vdW-DF-cx predicts that CsVS₂O₈ in #147 has a maximum local spin moment of 1.848 μB.
PBEsol+U gives SrCaNi₄F₁₂ in #12 a maximum local spin moment of 1.797 μB.
HSE06 predicts that YMoO₃ in #62 (remark: not the ground state) has a maximum local spin moment of 1.926 μB.
PBEsol gives Na₂CuF₄ in #14 (-1.2% biaxial strain in the (010) plane) a maximum local spin moment of 0.707 μB, a strain energy of 1.236 meV/atom and a mean in-plane stress σ∥ (positive = tensile) of -1.000 GPa.
WC gives MnAs₂O₆ in #162 (spins parallel) a maximum local spin moment of 4.525 μB.
HSE06 gives BaMoH₆ in #166 a maximum local spin moment of 2.346 μB.
HSE06 predicts that brucite-type H₂FeO₂ has a maximum local spin moment of 3.695 μB. As measured, it has an ordered moment of 3.5 μB (for Fe, 10 K, neutron powder diffraction).
PBEsol predicts that SnMn₂F₆ in #162 has a maximum local spin moment of 4.540 μB.
HSE06 gives LaRu₂FeO₆ in #146 (-2.4% biaxial strain in the (0001) plane) (remark: doubtful) a maximum local spin moment of 4.112 μB.
PBEsol predicts that CdLa₂MnO₆ in #146 (R3 order with 71% unlike pairs) has a maximum local spin moment of 2.522 μB and a total energy with respect to the R-3-ordered phase of 134.9 meV/atom.
BLYP+U predicts that MnAl2TiO6 in R3 (+1% biaxial strain in the (0001) plane) (remark: not the ground state) has a maximum local spin moment of 4.624 μB.
HSE06 gives the Ag₂Cr₂SiS₆ (010) surface in #12 (15.4 Å film) (remark: not the ground state) a maximum local spin moment of 3.117 μB.
PBEsol gives Mg-site In (site 1 of 2) in Mg₂PbMnO₆ in #146 (1 in 8) a maximum local spin moment of 2.426 μB.
HSE06 predicts that BaFe₂As₄O₁₄ in #15 (remark: not the ground state) has a maximum local spin moment of 4.223 μB.
r2SCAN gives La₃MoO₆ in #148 (remark: not the ground state) a maximum local spin moment of 2.014 μB.